FrVN$_{2}$ [#227]
functional: r2SCAN shifted to the HSE06 gap
n(0): 3.34
high-frequency dielectric constant ε$_{∞}$: 11.2
refractive index at 589 nm: 3.13
photon energy at which the direct absorption coefficient reaches 1 μm⁻¹: 1.25 eV
calculated optical absorption onset relative to E$_{g}$: 0.02 eV
photon energy at which the direct absorption coefficient reaches 10 μm⁻¹: 1.49 eV

barytocalcite BaCa(CO$_{3}$)$_{2}$
functional: r2SCAN
C a-axis RMS displacement at 298 K: 0.088 Å
rms vibrational amplitude of C in the b direction at 298 K: 0.095 Å
298 K rms displacement ⟨u_c²⟩^(1/2) of carbon atoms: 0.097 Å
O a-axis RMS displacement at 298 K: 0.112 Å
rms vibrational amplitude of O in the b direction at 298 K: 0.115 Å
298 K rms displacement ⟨u_c²⟩^(1/2) of oxygen atoms: 0.129 Å

UAu$_{2}$ [#65], biaxially strained by +3% in the (001) plane
functional: r2SCAN-L
net spin moment: 0.0 μB per atom

Bi$_{2}$ZnO$_{4}$ [#12], electrons
functional: r2SCAN+SOC
maximum PF/τ at 300 K: 7.2 ×10¹⁰ W/(m K² s)
maximum PF/τ at 600 K: 16 ×10¹⁰ W/(m K² s)
maximum PF/τ at 900 K: 26 ×10¹⁰ W/(m K² s)

Ba$_{5}$Pd$_{2}$O$_{9}$ [#150]
functional: r2SCAN
energy above the hull (EAH): 0.0 meV atom⁻¹
crystal binding energy relative to isolated atoms: 4.88 eV per atom
volumetric mass density: 6.55 g/cm3

InGaSTe [#6], biaxially strained by +2% in the (001) plane
functional: PBEsol
unit-cell edge length a: 4.897 Å
unit cell dimension b: 4.134 Å
lattice parameter c: 10.51 Å
volumetric mass density: 5.375 g/cm3
mean nearest-neighbour distance: 2.532 Å
min. S–1NN distance: 2.328 Å

NdFeTe$_{3}$ [#63]
functional: r2SCAN+rVV10
formation energy per atom: -0.7 eV per atom

Ca$_{2}$Zn$_{3}$Ga (010) [#8], top layer Ca$_{2}$Zn$_{3}$Ga, then Ca$_{2}$Zn$_{3}$Ga
functional: r2SCAN
displacement of surface calcium atoms away from the middle of the slab: 0.04 Å
displacement of surface zinc atoms away from the middle of the slab: -0.03 Å
displacement of surface gallium atoms away from the middle of the slab: 0.08 Å

tetragonal BaTiO$_{3}$(100)/cubic TiPtGe(110) junction
functional: r2SCAN+rVV10 with HSE06 band edges
VBO (BaTiO$_{3}$ − TiPtGe): -2.95 eV
CBO (BaTiO$_{3}$ − TiPtGe): -1.17 eV

Sr$_{6}$TiO$_{8}$ [#225], titanium vacancy, under the most favorable growth conditions for the defect
functional: r2SCAN with HSE06 band edges
formation energy E$_{f}$ of the defect with charge +1 for a Fermi level at the top of the valence band: 4.02 eV
formation energy E$_{f}$ of the defect with charge -1 for a Fermi level at the top of the valence band: 6.36 eV
formation energy E$_{f}$ of the defect with charge -3 for a Fermi level at the top of the valence band: 8.95 eV
formation energy E$_{f}$ of the defect with charge -4 for a Fermi level at the top of the valence band: 11.13 eV

Ba$_{3}$CaRu$_{2}$O$_{9}$ (01$\bar{1}$1) [#164], top layer Ba (out of Ba$_{3}$O), then O, from the bulk band edges
functional: r2SCAN
surface electron affinity: 2.2 eV

Ni$_{3}$GeTe$_{2}$, sheet, 2L, parallel, top-layer Te over bottom-layer Ge
functional: r2SCAN+D3(BJ)
DOS within ~0.2 eV of E$_{F}$: 0.530 states/eV per atom
binding energy per unit area between the two layers: 0.544 J/m^2

La$_{2}$ScPd$_{3}$Ga$_{4}$ [#115]
functional: r2SCAN
imaginary part of the interband dielectric function at 3 eV: 8.4
imaginary part of the interband dielectric function at 5 eV: 6.5

Cs$_{2}$TiTeS$_{2}$ [#63]
functional: r2SCAN+rVV10 shifted to the HSE06 gap
calculated optical absorption onset relative to E$_{g}$: 0.37 eV
photon energy at which the direct absorption coefficient reaches 10 μm⁻¹: 2.26 eV
α$_{direct}$ at λ = 589 nm: 0.28 per μm
limiting efficiency of a 0.5-micrometre-thick solar cell based on the direct absorption spectrum: 16.7 %

Na$_{3}$LiPu$_{2}$Te$_{6}$ [#12]
functional: r2SCAN+rVV10
centre of gravity of the occupied Te 5p states with respect to the top of the valence band: -1.46 eV

ScMg2CBi [P4/mmm]
functional: r2SCAN
Sc 3d PDOS per atom integrated over occupied states: 1.9
DOS-weighted average of E − E$_{F}$ over occupied Sc 3d states: -2.59 eV
C 2p PDOS per atom integrated over occupied states: 4.1
DOS-weighted average of E − E$_{F}$ over occupied C 2p states: -2.31 eV
Bi 6s PDOS per atom integrated over occupied states: 1.8
DOS-weighted average of E − E$_{F}$ over occupied Bi 6s states: -11.41 eV

C$_{7}$H$_{6}$N$_{2}$ [#4]
functional: r2SCAN+rVV10
density-of-states mass of conduction electrons: 3.9 m_e
electron effective density of states (Nc) at 300 K: 1.9e+20 per cm³
energy separation between the two lowest conduction bands: 0.08 eV
m$_{h}$: 8.0 m_e
DOS effective mass m*$_{DOS}$ (holes): 15 m_e
300 K effective density of valence-band states N$_{V}$: 1.5e+21 per cm³

gamma-Sr$_{2}$GeSe$_{4}$
functional: r2SCAN+rVV10
average volume per atom: 29 Å^3/atom
experimental value: volume = 28.70 Å³/atom (diffraction)

Rb2HgO [Cm]
functional: r2SCAN+rVV10 shifted to the HSE06 gap
n(0): 2.15
high-frequency dielectric constant ε$_{∞}$: 4.63
refractive index at 589 nm: 2.10
zero-frequency electronic birefringence Δn(0): 0.251
refractive-index anisotropy at 589 nm: 1.114
photon energy at which the direct absorption coefficient reaches 1 μm⁻¹: 1.78 eV

In$_{4}$GeSb$_{2}$Te (001) [#121], top layer a half-occupied layer of In, then GeTe, from the bulk band edges
functional: HSE06
surface ionisation energy: 4.6 eV

interface between Co(0001) and Ta$_{3}$N$_{5}$(110) (pseudobrookite structure)
functional: r2SCAN+rVV10
remark: this method failed its lab check
work of separation W$_{sep}$: 2.10 J/m^2
work of adhesion W$_{ad}$ (at most 2γ_metal): 2.10 J/m^2
angle of contact: 100 degrees

Re$_{3}$N [#187]
functional: r2SCAN
C11: 694 GPa
C12: 222 GPa
C13: 284 GPa
C33: 803 GPa
C44: 204 GPa

Sr$_{4}$MnF$_{10}$ [#87]
functional: r2SCAN+U
formation energy per atom: -4.0 eV per atom

BaZn4Ge3 [P4/mmm]
functional: r2SCAN
ω$_{p}$: 3.27 eV
root-mean-square Fermi velocity: 5.99 ×10⁵ m/s
resistivity–mean free path product (ρλ): 30.6 ×10⁻¹⁶ Ω m²
ω$_{p}$,min: 3.10 eV
maximum plasma frequency: 3.36 eV
ρ × λ (best axis): 30.4 ×10⁻¹⁶ Ω m²

Mg$_{3}$Al$_{2}$Si$_{3}$O$_{12}$ [#230]
functional: r2SCAN
formation energy per atom: -3.1 eV per atom
experimental value: formation enthalpy = -6285 kJ/mol (pyrope, 298.15 K)

C$_{4}$H$_{10}$ClNO$_{3}$ [#4]
functional: r2SCAN+rVV10
energy above the hull (EAH): 181 meV atom⁻¹
crystal binding energy relative to isolated atoms: 4.17 eV per atom
volumetric mass density: 1.38 g/cm3

zinc-blende ZnS, Mo$_{\mathrm{i}}$ diffusion, charge state +3, unpaired electrons: 3
functional: RPA+ on HSE06's orbitals
remark: this method missed its lab check
migration energy for three-dimensional diffusion: 1.50 eV

Ca$_{4}$Pt$_{4}$ZnCd [#59], superlattice period 2 + 2
functional: r2SCAN+SOC
DOS within ~0.4 eV of E$_{F}$: 0.375 states/eV per atom

In4GaAs5 [R3m], (11-20) surface, 4.2 Å film
functional: r2SCAN
surface ionisation energy: 5.4 eV

amorphous Sc/Zr-doped HfO$_{2}$ (18 cation % Sc and 6 cation % Zr)
functional: r2SCAN+rVV10
remark: a learned potential made the glass
gravimetric density: 8.514 g/cm3
E: 143.883 GPa
cation coordination number (mean): 6.461
mean bond length: 2.114 Å
E$_{form}$: -3.741 eV per atom

Mn(H$_{2}$PO$_{4}$)$_{2}$·2H$_{2}$O (100) [#14], top layer 2 H (out of H$_{2}$O), then a half-occupied layer of O, H, O (out of H$_{2}$O) and HO$_{2}$, from the bulk band edges
functional: HSE06
surface electron affinity: 0.8 eV

C$_{13}$H$_{14}$Cl$_{2}$N$_{2}$Zn (10$\bar{1}$) [#11], top layer 2 H, then 2 H (out of C$_{3}$H$_{4}$Cl), Cl, 2 C, C$_{3}$H$_{2}$Cl (out of C$_{3}$H$_{4}$Cl), ZnC$_{2}$H$_{2}$, C$_{2}$H, H, 2 C and C$_{2}$N$_{2}$H$_{4}$, from the bulk band edges
functional: r2SCAN+rVV10
surface electron affinity: 3.2 eV